Computed values

- Ti$_{6}$Ir$_{5}$Ge [C2/m]: DFT (r2SCAN) mean Bader charge (Ti) 1.45 e, mean Bader charge (Ir) -1.57 e, mean Bader charge (Ge) -0.87 e
- Zr$_{3}$Ti on top of a-HfO$_{2}$: r²SCAN with HSE06 band edges (remark: a learned potential made the glass; doubtful) hole barrier 4.311 eV
- Sr$_{2}$MnSb$_{2}$ [Pnma], (101) face, terminated by 2 Sr, with 2 Mn, 2 Sr, Sb, 2 Sb, 2 Sr, 2 Sb, Sr$_{2}$Sb$_{2}$, SrSb$_{2}$ and MnSb$_{3}$ beneath, from the bulk band edges: r²SCAN+rVV10 surface ionization energy 2.95 eV
- chalcopyrite CdSiAs2 [I-42d]: hybrid DFT (HSE06) calculated band gap 1.52 eV [experimental value: band gap 1.55 eV (chalcopyrite, at Γ)]
- Na$_{2}$InPuBr$_{6}$ [R3]: r²SCAN+rVV10 energy above hull 41 meV/atom, cohesive energy 3.35 eV/atom, density 4.47 g/cm³, formation energy with spin-orbit coupling -1.586 eV/atom
- RbPdF6 [R-3m], (11-20) surface, 11.6 Å film: DFT (r2SCAN) work function 9.12 eV
- BCl$_{3}$ [P6$_{3}$/m]: r²SCAN+rVV10 quadrupole coupling size (Cl) 40.9 MHz, highest NQR line (Cl) 21.5 MHz
- RbNa$_{2}$LiH$_{4}$ [Cmcm]: DFT (r2SCAN) energy above hull 20 meV/atom, cohesive energy 2.03 eV/atom, density 1.90 g/cm³
- inverse perovskite LiBaF$_{3}$: B3LYP calculated band gap 9.07 eV [experimental value: optical gap 10.08 eV (single crystal, VUV absorption edge)]
- Cu2MgSnTe4 [I-42m], F on Te's site, in the growth that favours it most: r²SCAN+rVV10 with HSE06 band edges (remark: further charges may be stable) formation energy with Fermi level in mid gap 2.31 eV
- BiOS [I4/mmm], (103) face, O-terminated, with S beneath: r²SCAN+rVV10 calculated gap at face 0.48 eV
- GeAs$_{2}$Se$_{4}$ [R$\bar{3}$m], n-type conduction: HSE06 + spin-orbit coupling Seebeck coefficient at 300 K (doping 1e+18 per cm³) -359 μV/K, Seebeck coefficient at 300 K (doping 1e+19 per cm³) -200 μV/K, Seebeck coefficient at 300 K (doping 1e+20 per cm³) -87 μV/K, Seebeck coefficient at 300 K (doping 1e+21 per cm³) -53 μV/K